Q: What does DFT (PBEsol) give for PbHg2TeSSe (P21) (on the lattice of CdHg2TeSSe)?
A: The calculated bandgap energy is 0.84 eV.

Task: estimate the B3PW91 result for BaMgTe2 (R-3m).
Answer: calculated bandgap energy 2.53 eV

Q: What does HSE06 hybrid DFT give for wurtzite-derived Mg2PN3?
A: The calculated bandgap energy is 5.09 eV.
When it is measured, the band gap is 5.3 eV (powder, N K-edge X-ray emission and absorption spectroscopy).

Task: estimate the HSEsol result for Cs2RhF5 (P4/mmm).
Answer: calculated bandgap energy 2.57 eV

Q: What does HSE06 hybrid DFT give for TaZrWMo (#99)?
A: The calculated bandgap energy is 0.00 eV.

Q: What does GW (G0W0 from r²SCAN) give for AlNbO4 (#63) (same cell size and shape as AlVO4)?
A: The calculated bandgap energy is 5.79 eV.

Task: estimate the HSE06 hybrid DFT result for RbTlTeSe4 (#8).
Answer: calculated bandgap energy 1.34 eV

Q: What does r²SCAN+rVV10 give for C13H19ClO4 (#4)?
A: The calculated bandgap energy is 4.59 eV.

Task: estimate the HSE06+D3(BJ) result for C8H14O4 (P1).
Answer: calculated bandgap energy 6.80 eV

Task: estimate the PBEsol+DMFT result for VReS3Te (#156).
Answer: calculated bandgap energy 0.00 eV

Q: What does HSE06 hybrid DFT give for KAg2PS4 (#121)?
A: The calculated bandgap energy is 2.41 eV.
Measurements on it find a band gap of 2.92 eV (powder, optical absorption edge).

Task: estimate the r²SCAN+D4 result for C2H6Zn (#14) (at a pressure of 2 GPa).
Answer: calculated bandgap energy 4.53 eV

Task: estimate the TASK result for ordered MnS0.5Te0.5 (#122) (remark: not the ground state).
Answer: calculated bandgap energy 1.81 eV

Q: What does HSE06 hybrid DFT give for FrK4Cl5 (#71)?
A: The calculated bandgap energy is 5.89 eV.

Task: estimate the HSE06 hybrid DFT result for Li3Sc3GeS8 (#166).
Answer: calculated bandgap energy 1.00 eV

Task: estimate the WC result for Rb3GaF6 (#2).
Answer: calculated bandgap energy 5.91 eV

Task: estimate the r²SCAN+D3(BJ) result for BiSb3SSeTe4 (Cm).
Answer: calculated bandgap energy 0.65 eV

Q: What does r²SCAN+rVV10 give for rock-salt YN (Fm-3m)?
A: The calculated bandgap energy is 0.54 eV.
As measured, YN (Fm-3m) has a band gap of 1.5 eV.

Q: What does r²SCAN+rVV10 give for SnONH (#160)?
A: The calculated bandgap energy is 2.49 eV.

Task: estimate the r2SCAN meta-GGA result for LiV4O6 (Ia-3).
Answer: calculated bandgap energy 0.10 eV

Q: What does HSE06 hybrid DFT give for Y2GeSe4 (Fd-3m)?
A: The calculated bandgap energy is 1.63 eV.

Q: What does HSE06 hybrid DFT give for CsK3ZnBi2 (#194)?
A: The calculated bandgap energy is 1.07 eV.

Task: estimate the DFT-LDA result for a film, in (100) orientation, of IrCuZnGa (t ≈ 10 Å, outermost Cu atoms replaced with Ag).
Answer: calculated bandgap energy 0.00 eV

Q: What does r2SCAN meta-GGA give for BaAgZnIn (#160)?
A: The calculated bandgap energy is 0.00 eV.

Q: What does HSE06 hybrid DFT give for C8H18N12 (P-1)?
A: The calculated bandgap energy is 4.98 eV.

Q: What does DFT (PBEsol) give for Sr2Si3 (#63)?
A: The calculated bandgap energy is 0.00 eV.

Q: What does LDA+SOC give for Ca4AuGa (#123) (same cell size and shape as Sr4AuGa)?
A: The calculated bandgap energy is 0.00 eV.

Q: What does mBJ give for CaMgAsH (#129)?
A: The calculated bandgap energy is 1.56 eV.

Task: estimate the HSEsol result for MoSn2S2Se4 (#156) (at a pressure of 3 GPa).
Answer: calculated bandgap energy 0.00 eV

Task: estimate the HSE06 hybrid DFT result for a random solid solution of Cu2Cd0.333Mg0.667SiSe4 (#31).
Answer: calculated bandgap energy 1.91 eV

Q: What does PBEsol+DMFT give for ScTiAl4 (#216)?
A: The calculated bandgap energy is 0.00 eV.

Q: What does B3LYP give for MgHfSiO5 (Cc) (on the lattice of MgTiSiO5)?
A: The calculated bandgap energy is 6.74 eV.